DFT results

niobium monosulfide (NbS) (Pnma, orthorhombic)
functional: r²SCAN
volume: 16.0 Å³/atom
experiment: NbS (P-6m2): volume = 15.55 Å³/atom (diffraction)